Calculated properties

Calculations on AuAg2Cd [P-3m1] with PBEsol+D3(BJ) yield a density of states N(E) averaged over approximately E_F ± 0.2 eV of 0.270 states/eV per atom and a ⟨v_F⟩ of 11.51 10⁵ m/s. Calculations on the neutral point defect Si_Ge (next to 1 Ge and 3 Si) in ordered Si0.5Ge0.5 [Amm2] (biaxially strained by -1.2% in the (100) plane ({110} in cubic notation), cell of 32 atoms) with HSE06@PBE yield a calculated max. energy gap near E_F of 0.922 eV and a calculated energy gap between occupied and unoccupied states of 0.922 eV. Experimentally, Si0.5Ge0.5 (alloy, amorphous) has an optical gap of 1.43 eV (film, hydrogenated a-Si,Ge:H, about 50 at.% Ge, magnetron sputtered, Tauc plot). Calculations on LiCdInO3 [C2/c] with r2SCAN yield an electronic part of the relative permittivity (ε_el) of 4.53, a lowest optical phonon frequency of 111 cm⁻¹, a frequency of the highest optical mode at the Γ point (LO–TO splitting included) of 592 cm⁻¹ and a frequency ω for in-phase motion of lithium and its periodic copies of 285 cm⁻¹. Calculations on ordered Na0.5Li0.5O [P63/mmc] with r2SCAN yield an average volume per atom of 10.0 A^3/atom. With r2SCAN, we obtain for Ti2VCN2 [P3m1] an average volume per atom of 9.3 A^3/atom. Calculations on NbRu2Al [Fm-3m] (at 6 GPa) with PET-OMAD-S (machine-learned potential) yield an average volume per atom of 14.0 A^3/atom. Experiment gives NbRu2Al (Fm-3m) at ambient pressure a volume of 14.43 Å³/atom (diffraction). With r²SCAN+U+rVV10, we obtain for lithium manganese(III) oxide [P21] a ρ_calc of 4.20 g/cm³ and a formation energy ΔE_cp relative to the most competing phases of 56 meV atom⁻¹. As measured, LiMnO2 (orthorhombic, Pmmn) has a density of 4.2 g/cm³. With r²SCAN+rVV10, we obtain for LaSbSe [I4/mmm] a total magnetic moment per atom of 0.00 μ_B/atom. Calculations on zincblende aluminum arsenide [F-43m] (uniaxial strain ∥ [001]: -0.8%) with HSE06@PBE yield a calculated minimum vertical band gap of 2.759 eV. As measured, unstrained AlAs (F-43m) has a smallest direct gap of 3.0 eV (approximate). Calculations on beta-silicon carbide (+0.5% equibiaxial strain in (001)) with PET-MAD-S 1.6 (machine-learned potential) yield a strain energy of 0.631 meV atom⁻¹ and a mean in-plane stress σ_∥ (positive = tensile) of 1.939 GPa. With r2SCAN, we obtain for IrPt2B2 [P63/mmc] an E_f of -0.21 eV per atom. With MACE-MPA-0 (machine-learned potential), we obtain for B2NP [Cm] (-1.5% equibiaxial strain in (001)) a strain energy of 3.548 meV atom⁻¹ and a mean in-plane stress σ_∥ (positive = tensile) of -4.243 GPa. Calculations on Sr2SO [P4/mmm] with PBE yield an average volume per atom of 23.4 A^3/atom. With r2SCAN, we obtain for potassium yttrium tetrafluoride [Cmcm] a ρ_calc of 2.86 g/cm³ and an atomization energy per atom of 5.36 eV per atom. When KYF4 (phase not stated) is measured, the density is 3.6 g/cm³. Calculations on double perovskite Cs2BiInBr6 [Fm-3m] with r²SCAN+rVV10 yield a conduction-band effective mass of 0.29 m₀. With GW (G₀W₀@PBE), we obtain for Li2O [Fm-3m] (at 5 GPa) a calculated minimum vertical band gap of 8.385 eV. Calculations on HgZnSSe [P3m1] with PBEsol yield a lowest zone-center optical phonon frequency (negative if imaginary) of 32.14 cm⁻¹. With r2SCAN, we obtain for Heusler MgPd2In a ρ_calc of 8.81 g/cm³, an atomization energy per atom of 3.78 eV per atom and a density of states at the Fermi level of 0.35 per eV per atom. Calculations on RbAuAs2 [Cmce] with r²SCAN+rVV10 yield a B_0 of 28 GPa. With PBE, we obtain for NaIn2CrF6 [Fm-3m] an average volume per atom of 15.7 A^3/atom. With PBEsol, we obtain for calcium magnesium nitride [P-3m1] (-1.6% equibiaxial strain in (0001)) a transverse sound velocity v_t of the polycrystalline aggregate of 5.134 km s⁻¹ and an elastic Debye temperature θ_D of 724.4 K. With r2SCAN, we obtain for BiF3 [Pnma] a ρ_calc of 7.94 g/cm³ and an atomization energy per atom of 3.84 eV per atom. In experiments on BiF3 (cubic, Fm-3m), the density is 8.3 g/cm³ (298 K). In experiments on BiF3 (phase not stated), the cohesive energy is 3.47 eV per atom (heats of formation). Calculations on AlBP2 [P-4m2] with PBEsol yield an average volume per atom of 15.7 A^3/atom. With r²SCAN linear response, mean field, we obtain for RbFeSBr2 [Pbcm] (transition: Néel) a molecular-field Néel point from a linear-response calculation of 1360 K. With PBEsol, we obtain for Sr2TiSnO6 [Fm-3m] (remark: doubtful) a reciprocal of the direction-averaged inverse hole effective mass of 1.074 m₀. Calculations on potassium tetrafluoroaluminate [Cm] with r2SCAN yield an E_f of -3.63 eV per atom. Calculations on Th2Bi [I4/mmm] with anisotropic Eliashberg theory in r²SCAN yield a r2SCAN superconducting critical temperature from the anisotropic Eliashberg equations of 0.0 K. Calculations on WTaAl2 [P4/mmm] (at the lattice parameters of TiTaAl2) with LDA (remark: without LO-TO splitting) yield a highest optical phonon frequency at Γ of 328 cm⁻¹. Calculations on a sheet of ZrPI [P3m1] (number of layers: 1) with PBE+D3(BJ) yield a cleaving energy of 0.48 J m-2. Calculations on KSb(BO3)2 [R-3] with HSE06, on the structure from r²SCAN yield a HSE06 electronic dielectric constant of 2.68. Calculations on MoSi3C4 [P3m1] with PBEsol yield a ρ_calc of 4.340 g/cm³, a ⟨d_NN⟩ of 1.901 Å, a lattice parameter a of 3.088 Å, a lattice parameter c of 10.58 Å and a Mo-site bond length averaged over the 4 nearest neighbours of 2.032 Å. Calculations on Ba3SiO2 [P-42m] with r2SCAN yield a total magnetic moment per atom of 0.00 μ_B/atom.